Computed values

Within DFT-r2SCAN, δ′-niobium nitride in No. 194 (300 K) is found to have a frequency at which the normalised accumulated lattice thermal conductivity for 100 nm crystallites reaches 50% of 193 1/cm and a frequency at which the normalised accumulated lattice thermal conductivity for 100 nm crystallites reaches 90% of 262 1/cm.

CaZr₂F₁₀ (calcium zirconium fluoride) in No. 15 was studied in DFT-r2SCAN, where its elastic constant C46 equals -3.1 GPa.

Within DFT-r2SCAN, LiThPdGe2 in I-4m2 is found to have a CIELAB lightness of 74, an a* of 1, a CIELAB b* (+ yellow, − blue) of 0.00 and a colour coordinate C* (CIELAB) of 1.

BiInS3 in P21/m was studied in r2SCAN+rVV10, where its bismuth electric field gradient (Vzz) equals 11.8 ×10²¹ V/m², its Bi-site field-gradient asymmetry parameter equals 0.34, its absolute value of the nuclear quadrupole coupling constant of bismuth equals 121 MHz, its highest pure quadrupole resonance frequency of bismuth equals 19.9 MHz, its indium electric field gradient (Vzz) equals 3.50 ×10²¹ V/m² and its In-site field-gradient asymmetry parameter equals 0.60.

Within r2SCAN+rVV10, Ca2Ni3Ge in R-3m is found to have a ρ_calc of 5.80 g/cm3, an energy relative to the most stable decomposition products of 54 meV per atom, a cohesive energy (E_coh) of 4.18 eV atom⁻¹ and a DOS at the Fermi level of 0.56 per eV per atom.

Within DFT-HSE06, Cl4 Cs2 F2 Mo1 in No. 12 is found to have a largest absolute integrated magnetization in any Mo atomic sphere of 1.03 μ_B.

Within r2SCAN with spin–orbit coupling, intermetallic Ta₃Fe in No. 123 is found to have an orbital contribution to the Fe magnetic moment with spins oriented along the c axis of 0.067 μ_B and an orbital moment μL of Fe for spins parallel to the a axis of 0.067 μ_B.

Within SG4, C15 NbCo₂ in No. 227 (remark: without LO-TO splitting) is found to have a maximum zone-center phonon frequency (no LO-TO splitting) of 368 1/cm.

Within DFT-r2SCAN, intermetallic LaIrCuZn in No. 160 is found to have a minimum optical phonon frequency ω_min at the Γ point (imaginary modes negative) of 67.89 1/cm.

Within r2SCAN+rVV10, alpha-V2O5 in Pmmn is found to have an average linear TEC at T = 200 K of 11.7 10⁻⁶/K, an average linear TEC at T = 300 K of 12.6 10⁻⁶/K and an average linear TEC at T = 400 K of 13.0 10⁻⁶/K. In the lab, it shows a linear thermal expansion coefficient of 17.2 10⁻⁶/K (303 to 902 K, X-ray powder diffraction).

Within DFT-r2SCAN, intermetallic ScPdZn₃ in No. 221 is found to have an elastic constant C11 of 137 GPa, an elastic constant C12 of 92.3 GPa and an elastic constant C44 of 74.6 GPa.

Within r2SCAN with HSE06 band edges, Tb on Ba's site in BaZnGaF7 in P21/c is found to have a ZPL energy for hole capture by the 0 charge state of 5.79 eV, a Franck–Condon relaxation energy on hole trapping by the 0 charge state of 2.74 eV, an average vibrational quantum for hole capture by a center of charge 0 of 40 meV, a lower bound on the electron–phonon coupling strength (Huang–Rhys S) for hole capture at defect charge 0 of 69.2, a classical barrier for nonradiative hole capture in charge state 0 of 0.85 eV and a photoluminescence peak energy for radiative recombination of a valence-band hole with the defect in charge state 0 of 3.05 eV.

Bi1 P1 Sc2 in No. 194 was studied in DFT-PBEsol, where its mean atomic volume equals 21.6 Å³/atom.

wurtzite-derived zinc silicon nitride was studied in DFT-PBEsol, where its electron effective mass m* equals 0.33 mₑ.

Tl2CuCdF6 in I4/mmm was studied in DFT-r2SCAN, where its energy separation to the next valence band of the same spin equals 0.58 eV.

Within TM, intermetallic Sc₃VRu₄ in No. 166 is found to have a theoretical electronic band gap of 0.00 eV.

A (0001)-cut slab of intermetallic VSn₂ (thickness t ≈ 7 Å) was studied in PBEsol+DMFT, where its maximum dynamically screened moment of a d shell in the paramagnetic state equals 2.934 μ_B and its largest instantaneous d-shell magnetic moment equals 3.268 μ_B.

Within DFT-HSE06, lithium-site thulium (TmLi) in Li₅TaO₅ (lithium tantalum oxide) in No. 12 (lattice site 4i, frac. coords [0.29, 0, 0.15]) (remark: further charges may be stable; 4f levels left out) is found to have an E(+1/+2) - E_VBM of 4.41 eV and an E_CBM - E(+1/+2) of 0.96 eV.

Within DFT-PBEsol, intermetallic MgTi₂Ir₃ in No. 123 is found to have an elastic modulus C33 of 215.5 GPa, an elastic modulus C44 of 102.4 GPa, a ħω_p (directional average) of 4.830 eV, an intraband plasma frequency ωp (E ∥ ab) of 3.804 eV, a bare c-axis plasma frequency ωp,c of 6.406 eV and an orientationally averaged ρλ figure of merit of 11.68 10⁻¹⁶ Ω m².

TaGe (tantalum germanide) in No. 225 was studied in TPSS, where its electronic DOS in a window of about ±0.2 eV centered on the Fermi energy equals 0.625 states/eV per atom and its Fermi-surface average of vF equals 5.875 10⁵ m/s.

Cs₃Cu₂HgCl₉ (cesium copper mercury chloride) in No. 164 was studied in r2SCAN+U+rVV10, where its unsigned on-site spin magnetic moment (Cu, w/ SOC) equals 0.26 μ_B and its total spin magnetic moment with spin-orbit coupling equals 0.97 μB per formula unit.

IrZn8Ga2 in C2/m was studied in DFT-r2SCAN, where its mean net atomic charge of Ir from Bader analysis equals -1.29 e, its mean net atomic charge of Zn from Bader analysis equals 0.15 e and its mean net atomic charge of Ga from Bader analysis equals 0.05 e.

intermetallic WRuIr₂ in No. 119 (in the WRuNi₂ lattice) was studied in DFT-r2SCAN, where its theoretical electronic band gap equals 0.00 eV.

Within DFT-HSE06, ScZrTaO₆ (scandium zirconium tantalum oxide) in No. 102 (+1.5% shear, axes [001] and [110]) is found to have a theoretical direct band gap of 5.040 eV.